Computed values

Formula  Symmetry  experiment  Method  Bulk modulus K [GPa]
BaPdBiO6  P312  -  PBEsol  84
Ti8Al4C3O  P-3m1  -  r²SCAN  151
SiSe₂F₅  C2/m  -  r²SCAN+rVV10  40
SmCu2In  Fm-3m  -  r²SCAN  91
Ag₃Mg₂SbO₆  P3₁12  -  r²SCAN  122
VSe₂  R3m  VSe2 (1T trigonal, P-3m1): bulk modulus = 46.5 GPa (300 K, high-pressure powder x-ray diffraction)  r²SCAN+rVV10  43
monoclinic Li₃BN₂  -  -  r²SCAN  66
GaBAs2  R3m  -  PBEsol  92
In₃Al₃P₅Sb  Cm  -  PBEsol  70
MnPd₂Pt  P4/mmm  -  MACE-MPA-0 (machine-learned potential)  166
luzonite Ga₃AlAs₄  -  -  r²SCAN  73
BaGeV₂O₈  C2/m  -  r²SCAN  60
Zr3Ir7Si4  C2/m  -  r²SCAN  249
KCdP  P6₃/mmc  -  PBEsol  33
Sc2AsSe  P63/mmc  -  r²SCAN  89
Ca2Pd6Si3  P-62m  -  r²SCAN  115
Li₇BaBi  P3m1  -  PBEsol  16
ZrCoAu  Cmcm  -  r²SCAN  151
NiRhPdPt  I4̄m2  -  r²SCAN  222
Ca₂MgCu₃Sn₄  P4̄m2  -  r²SCAN  64
MgIr3Al2  P4/mmm  -  r²SCAN  211
C2H9FeNO7P2  P-1  -  r²SCAN+U+rVV10  39
CuAg9  P4/mmm  -  r²SCAN  107
Mg₄Pd₂In₅  P2/m  -  r²SCAN  58
Ti₉Pt₂C₈  R3̄m  -  r²SCAN  242
Sr₂MnPd₃Sb₄  P4̄m2  -  r²SCAN  75
NiCu2Al4  I4/mmm  -  PBEsol  129
BaNiN  Pnma  -  r²SCAN  62
VS₃  P1  -  r²SCAN  24
Ba₄SiP₄  P4̄3n  -  r²SCAN+rVV10  45
IrSn₂  Fm3̄m  -  r²SCAN  130
BiSF  Pnma  -  r²SCAN+rVV10  51